DFT results

Compound	Space group	System	Theory	Result	measured
Sn3S4Se2	No. 12	2D sheet, 2 layers	vdW-DF-C09	cleavage energy 0.35 J/m²	-
Zr2CN	No. 166	-	PET-OMat-S (machine-learned potential)	energy of formation -1.42 eV per atom	-
Nb2CN	No. 123	-	GGA-PBE	volume 11.0 Å³ per atom	-
β-TeO2	Pbca	-	r2SCAN meta-GGA	volume 15.9 Å³ per atom	volume 15.36 Å³/atom (diffraction)
HgTaS2	No. 194	-	r2SCAN meta-GGA	density 8.19 g/cm³; cohesive energy 4.47 eV/atom; states at Fermi level 0.54 per eV per atom	-
hexagonal Li3P	-	-1% biaxial strain in the (11-20) plane	GGA-PBEsol	mean electron mass 0.28 electron masses	-
Sc2CCl2	No. 166	-	vdW-DF3-opt2	net moment 0.00 μB per atom	-
tetragonal rutile SnO2	-	at 3 GPa	GLLB-SC	computed smallest direct gap 3.190 eV	SnO2 (rutile, P42/mnm) at ambient pressure: band gap 3.7 eV (0 K)